[r2SCAN] CrNi6Sn in P4/mmm, manganese atom occupying a chromium lattice site, 1 of 4 replaced (remark: doubtful: the cells may be in different spin or electronic states, so their differences needn't come from the stated change): density of states within about 0.4 eV of the Fermi level = 0.882 states/eV per atom, spin polarisation near the Fermi level = 6.15 %, net spin moment of the cell = 19.87 μB
[HSE06] Hf3Sn7O20 in Cmmm: theoretical band gap = 3.4 eV
[r²SCAN with HSE06 band edges] theta-Al2O3, carbon atom occupying an oxygen lattice site, Wyckoff site 4i, x = 0.5, y = 0, z = 0.76 (remark: further charges may be stable): zero phonon line (hole capture at charge -1) = 3.85 eV, relaxation energy (hole capture at charge -1) = 1.27 eV, mean phonon energy (hole capture at charge -1) = 73 meV, lower bound on the Huang Rhys factor (hole capture at charge -1) = 17.4, classical barrier to nonradiative capture (hole capture at charge -1) = 1.32 eV, emission peak if radiative (hole capture at charge -1) = 2.59 eV
[r2SCAN] K2SnCl2I4 in C2/m: density = 3.774 g/cm³, mean distance to the nearest neighbour = 2.812 Å, lattice constant a = 13.13 Å, lattice constant b = 8.131 Å, lattice constant c = 8.114 Å, β of the conventional cell = 128.0 °
[r²SCAN + SOC] CrGa4 in Im-3m (remark: The undoped crystal's own electrons and holes change the coefficient by 10 μV/K or more up to 10²¹ per cm³ at 300 K, up to 10²¹ at 600 K and up to 10²¹ at 900 K, and the second set's often at heavier doping and lower temperature too. Those values hang on the overlap, and on giving electrons and holes the same relaxation time. HSE06 gives these bands no gap): undoped Seebeck coefficient (300 K) = 19 μV/K, undoped Seebeck coefficient (600 K) = 26 μV/K, undoped Seebeck coefficient (900 K) = 23 μV/K
[r2SCAN] RbLiCdO2 in C2/m, +2% (001) biaxial strain: lowest optical phonon at the zone centre (negative if imaginary) = 51.34 cm⁻¹, mean electronic relative permittivity = 3.553, long-wavelength refractive index (mean over directions) = 1.885
[HSE06] LiNbO3-type MgSnO3, neodymium atom occupying a magnesium lattice site (remark: 4f levels left out): transition level above valence band (+1/0) = 4.10 eV, transition level below conduction band (+1/0) = 0.04 eV
[PBEsol] Sc6SiSe3S2 in C2/m (remark: without LO-TO splitting): highest zone-center phonon frequency = 383 cm⁻¹
[r2SCAN] LiLu2O3H in Immm: lowest optical phonon at the zone centre (negative if imaginary) = 76.59 cm⁻¹
[r2SCAN] KAsF6 in R-3: hole self-trapping energy = 1.55 eV, depth of the self-trapped hole's level = 3.99 eV
[r2SCAN] MgPt2In in P4/mmm: plasma frequency = 7.24 eV, rms Fermi velocity = 12.2 ×10⁵ m/s, resistivity times mean free path = 12.1 ×10⁻¹⁶ Ω m², lowest plasma frequency = 6.11 eV, highest plasma frequency = 9.09 eV, resistivity times mean free path along best axis = 7.60 ×10⁻¹⁶ Ω m²
[r²SCAN+U] NiPd3O6 in Cmmm: mean spins with what they induce (Ni) = 2 μB
[r²SCAN+rVV10] tolbachite (CuCl2), absolute temperature 300 K: median free path (heat carriers) = 18 nm, median speed (heat carriers) = 3.5 km/s, median lifetime (heat carriers) = 5.3 ps
[r2SCAN] HfNi9Ge2 in P4/mmm: absorption of a small sphere in water (400 to 700 nm) = 15 μm²/μm³, absorption of a small sphere in water (700 to 1350 nm) = 2.7 μm²/μm³
[r²SCAN+D3(BJ)-ATM] Sr2PdPtP2 in Pc: volume = 21 Å³ per atom
[r²SCAN+U shifted to the HSE06 gap] K3CeSb2O6 in P-3m1: refractive index at long wavelengths = 1.80, electronic permittivity = 3.26, refractive index at 589 nm = 1.84, birefringence at long wavelengths = 0.064, birefringence at 589 nm = 0.076, onset of direct absorption at 1 per μm = 5.14 eV
[r²SCAN+rVV10] P4/nmm LaSF(001) on a Fm-3m MgO(100) substrate, coincidence cell 2: work of separation = 0.355 J/m², shortest distance across = 3.02 Å, interface dipole = 0.287 eV
[PBEsol] Cd3S2Se in Cc (remark: doubtful: two programs disagree under PBEsol): volume = 26 Å³ per atom
[r2SCAN] MgCd2WO6 in R3: lowest optical phonon at the zone centre (negative if imaginary) = 43.96 cm⁻¹, mean electronic relative permittivity = 4.904, long-wavelength refractive index (mean over directions) = 2.215, birefringence (extraordinary less ordinary index) = -0.038
[r2SCAN] HfTa5Ru6 in Cmmm: interband ε2 (3 eV) = 26, interband ε2 (5 eV) = 15
[SOGGA11] Mg3BN3 in P4/mmm, +1.5% (100) biaxial strain: volume = 11 Å³ per atom [observed: unstrained Mg3BN3 (P63/mmc): volume 12.46 Å³/atom (diffraction)]
[r2SCAN] LaRhAs2 in Cmcm: reflectance (450 nm) = 45 %, reflectance (550 nm) = 47 %, reflectance (633 nm) = 47 %, reflectance (650 nm) = 47 %
[r2SCAN] RbLi2PbF5 in P4/mmm: field gradient Vzz (Rb) = 3.56 ×10²¹ V/m², field gradient's asymmetry (Rb) = 0.00, quadrupole coupling size (Rb) = 11.5 MHz, highest NQR line (Rb) = 5.75 MHz, field gradient Vzz (Li) = 0.00 ×10²¹ V/m², field gradient Vzz (Pb) = -3.65 ×10²¹ V/m²
[r²SCAN+rVV10] Pt2CdSb in Pbcm, (110) facet: surface energy = 1.2 J/m²
[PBEsol] La3LuCo4Sn2 in Amm2, P = 1.5 GPa: density of states within about 0.2 eV of the Fermi level = 0.868 states/eV per atom, spin polarisation near the Fermi level = -7.79 %, largest spin moment on one atom = 0.484 μB
[r2SCAN] Pt12ZnSb3 in P4/mmm: mean Bader basin volume (Pt) = 17.0 Å³, mean Bader basin volume (Zn) = 10.2 Å³, mean Bader basin volume (Sb) = 15.0 Å³
[r2SCAN] Pd2ZrGa in Fm-3m: volume = 16 Å³ per atom
[r²SCAN+rVV10] Ga3Mo4Se11 in P321: formation energy = -0.7 eV per atom
[HSE06] La3WO7 in Cmcm: net magnetic moment = 0.1 μB per atom
[EAM (force field)] AlCu in P6/mmm, -2.4% axial strain in the [1-100] direction: lowest optical phonon at the zone centre (negative if imaginary) = 105.6 cm⁻¹
[r2SCAN] Na2Hg3S4 in Pbca: electron mass (along a) = 0.33 m_e, electron mass (along b) = 0.54 m_e, electron mass (along c) = 0.75 m_e
[r²SCAN+U] Mg2VO3 in Cm: formation energy = -2.7 eV per atom